DFT results

DFT (r2SCAN) predicts that Ca2PtZn2 (C2/c) has a G of 19.0 GPa, a Young's modulus of elasticity of 50.7 GPa, a transverse contraction ratio of 0.33, a density ρ of 6.24 g cm⁻³, a K of 48.3 GPa and an elastic anisotropy index Aᵁ of 4.5.

r2SCAN+rVV10 gives Bi6TeO12 (R-3) (at 300 K) a size of cubic forces relative to harmonic forces in per cent for classical thermal motion of 16, a 100 × τ$_{4ph}$⁻¹/τ$_{total}$⁻¹ for heat-carrying modes of 10 and a coherence contribution to lattice thermal conductivity in percent of 16.

DFT (r2SCAN) predicts that Fe$_7$Ni$_5$ (#65) has a G of 63 GPa and a Young's modulus of elasticity of 171 GPa.

HSE06 + spin-orbit coupling gives SiGe (Ge content 25%)/SiGe (Ge content 62.5%) (substrate: Si$_{0.75}$Ge$_{0.25}$(001)) a conduction band lineup (Si$_{0.375}$Ge$_{0.625}$ measured from Si$_{0.75}$Ge$_{0.25}$) of 0.183 eV, a valence band lineup (Si$_{0.75}$Ge$_{0.25}$ measured from Si$_{0.375}$Ge$_{0.625}$) of -0.389 eV, a calculated energy gap of Si$_{0.75}$Ge$_{0.25}$ of 1.02 eV and a calculated energy gap of Si$_{0.375}$Ge$_{0.625}$ of 0.814 eV.

r2SCAN+U predicts that FMn$_3$O$_{12}$Sr$_5$ (#176) has a magnetic moment of 0.3 μB/atom.

r2SCAN+rVV10 gives LaGeSe3 (P21/c) a per-atom electron population of the occupied La(5d) states of 1.7, a per-atom electron population of the occupied La(4f) states of 0.2, a centroid of the occupied La 4f PDOS (E$_{VBM}$ = 0) of -1.47 eV, a per-atom electron population of the occupied Ge(4s) states of 1.3, a centroid of the occupied Ge 4s PDOS (E$_{VBM}$ = 0) of -9.34 eV and a per-atom electron population of the occupied Ge(4p) states of 2.4.

r2SCAN+rVV10 gives amorphous Hf33La30Al29Si8 oxide (remark: a learned potential made the glass) a density ρ of 6.240 g cm⁻³, a Young's modulus of elasticity of 106.349 GPa, a cation coordination number (mean) of 5.758, an average bond length of 2.166 Å and an energy of formation ΔE$_f$ of -3.553 eV atom⁻¹.

r2SCAN+rVV10 with HSE06 band edges gives Fm-3m PtIn2(111) on F-43m ZnS(111)A, fit 3 (remark: this method failed a lab check: a barrier's change between two metals on one substrate) an n-SBH of 1.84 eV and a p-SBH of 1.57 eV.

r2SCAN+U predicts that CoGaNiO$_4$ (#91) (temperature: 600 K) has a size of cubic forces relative to harmonic forces in per cent for classical thermal motion of 21, a 100 × τ$_{4ph}$⁻¹/τ$_{total}$⁻¹ for heat-carrying modes of 4 and a coherence contribution to lattice thermal conductivity in percent of 3.

DFT (r2SCAN) gives Sc6CP2S3 (C2/m) a per-atom electron population of the occupied Sc(3d) states of 1.8, a scandium 3d band centre (filled states only, Fermi level at zero) of -3.50 eV, a per-atom electron population of the occupied C(2p) states of 3.5, a carbon 2p band centre (filled states only, Fermi level at zero) of -2.47 eV, a per-atom electron population of the occupied P(3p) states of 4.1 and a phosphorus 3p band centre (filled states only, Fermi level at zero) of -3.43 eV.

hybrid DFT (HSE06) gives Al$_2$BaGa$_2$O$_7$ (#176) (pressurized to 4.5 GPa) a bulk modulus B of 178 GPa.

a learned potential, on a structure that the potential relaxed and DFT didn't predicts that Ga2O3 (P42/nmc) has an equilibrium volume V$_0$ from ML force field relaxation only (no DFT relaxation) of 10.34 A^3/atom, a formation energy from a machine-learning potential on its own relaxed structure without DFT relaxation of -2.259 eV atom⁻¹ and an energy relative to competing phases from a machine-learning potential, on a geometry optimized with the potential but not with DFT of 17 meV per atom. Experimentally, Ga2O3 (C2/m) has a volume of 10.44 Å³/atom (273 K, diffraction) and a formation enthalpy of -1080 kJ/mol, or -2.24 eV/atom (298 K).

r2SCAN+rVV10 with HSE06 band edges gives cubic RuAl(100)/orthorhombic La$_4$O$_4$Se$_3$(100) (remark: this method failed a lab check: a barrier's change between two metals on one substrate) an n-SBH of 1.07 eV and a p-SBH of 1.16 eV.

PET-OMat-S (machine-learned potential) gives Ge$_2$La$_2$ScZr (#71) a softest optical mode frequency at q = 0 (negative if unstable) of 69.62 cm^-1.

r2SCAN shifted to the HSE06 gap + spin-orbit coupling predicts that LiPbSeI (R3m) has a calculated absorption threshold measured from the band-gap energy of 0.01 eV, a direct absorption edge (α = 10 μm⁻¹) of 2.59 eV, an α at 589 nm (direct transitions only) of 3.0 per μm and a theoretical maximum power conversion efficiency of a 0.5 μm thick solar cell from direct absorption of 26.2 %.

DFT (r2SCAN) predicts that Ti5IrPd4 (P4/mmm) has a product of resistivity and electron mean free path along the least favourable axis of 16.7 ×10⁻¹⁶ Ω m².